DFT results

| compound | space group | experimental value | method | remark | result |
|---|---|---|---|---|---|
| Mn$_6$RhPt | P4/mmm | Mn6RhPt (alloy, Pm-3m): ordered moment 3.5 μB (for Mn, 77 K, neutron powder diffraction) | r2SCAN meta-GGA | - | largest local moment 3.92 μB; spontaneous magnetization 0.73 T; magnitude of the spin polarization at the Fermi level 42 %; magnetic energy difference ΔE = E$_{other}$ − E$_{FM}$ (lowest-energy other order) -249 meV per magnetic atom |
| Sc$_4$MgSi$_2$ | Cmcm | - | r2SCAN meta-GGA | the magnetic order is undecided | largest local moment 0.22 μB; spontaneous magnetization 0.00 T; magnitude of the spin polarization at the Fermi level 0.00 %; magnetic energy difference ΔE = E$_{other}$ − E$_{FM}$ (lowest-energy other order) -1 meV per magnetic atom |
| Ag2RhHfO5 | P1, #1 | - | r2SCAN meta-GGA | the magnetic order is undecided | largest local moment 0.52 μB; spontaneous magnetization 0.03 T; magnitude of the spin polarization at the Fermi level 19 %; magnetic energy difference ΔE = E$_{other}$ − E$_{FM}$ (lowest-energy other order) -4 meV per magnetic atom |
| ordered Zr$_{0.5}$Ti$_{0.5}$F$_3$ | Fm$\bar{3}$m | - | r2SCANh | - | largest local moment 1.37 μB; spontaneous magnetization 0.00 T; magnetic energy difference ΔE = E$_{other}$ − E$_{FM}$ (lowest-energy other order) -3 meV per magnetic atom |
| Mn$_5$SiO$_{12}$ | C2/m | - | r2SCAN+U | the magnetic order is undecided | largest local moment 2.51 μB; spontaneous magnetization 0.22 T; magnetic energy difference ΔE = E$_{other}$ − E$_{FM}$ (lowest-energy other order) -27 meV per magnetic atom |
| FeAl(BO$_3$)$_2$ | R32 | - | r2SCAN+U | - | largest local moment 4.05 μB; spontaneous magnetization 0.00 T; magnetic energy difference ΔE = E$_{other}$ − E$_{FM}$ (lowest-energy other order) -63 meV per magnetic atom |
| Ta$_4$Fe$_3$ | P6/mmm | - | r2SCAN meta-GGA | - | largest local moment 2.09 μB; spontaneous magnetization 0.54 T; magnitude of the spin polarization at the Fermi level 23 %; magnetic energy difference ΔE = E$_{other}$ − E$_{FM}$ (lowest-energy other order) 11 meV per magnetic atom |
| Ni$_2$Sc$_2$O$_5$ | Cmcm | - | r2SCAN+U | - | largest local moment 1.68 μB; spontaneous magnetization 0.00 T; magnetic energy difference ΔE = E$_{other}$ − E$_{FM}$ (lowest-energy other order) -3 meV per magnetic atom |
| CaMnO$_2$Cl | C2/m | - | r2SCAN meta-GGA | - | largest local moment 3.14 μB; spontaneous magnetization 0.00 T; magnetic energy difference ΔE = E$_{other}$ − E$_{FM}$ (lowest-energy other order) -83 meV per magnetic atom |
| LaMn2Ge2 | I4/mmm | ordered moment 3 μB (for Mn, 2 K, neutron diffraction), saturation moment per atom 0.6 μB (ThCr2Si2 type, powder, 4.2 K, at 20 kOe, Faraday method) | r2SCAN meta-GGA | - | largest local moment 3.72 μB; spontaneous magnetization 0.00 T; magnitude of the spin polarization at the Fermi level 0.00 %; magnetic energy difference ΔE = E$_{other}$ − E$_{FM}$ (lowest-energy other order) -113 meV per magnetic atom |
| Cu3Au-type Ni$_3$Pt | - | saturation moment per atom 0.415 μB (Cu3Au type, 0 K, ordered state) | r2SCAN meta-GGA | - | largest local moment 0.90 μB; spontaneous magnetization 0.70 T; magnitude of the spin polarization at the Fermi level 76 %; magnetic energy difference ΔE = E$_{other}$ − E$_{FM}$ (lowest-energy other order) 82 meV per magnetic atom |
| AgZnF$_4$ | P4$_2$/m | - | r2SCAN meta-GGA | the magnetic order is undecided | largest local moment 0.58 μB; spontaneous magnetization 0.14 T; magnetic energy difference ΔE = E$_{other}$ − E$_{FM}$ (lowest-energy other order) 0.0 meV per magnetic atom |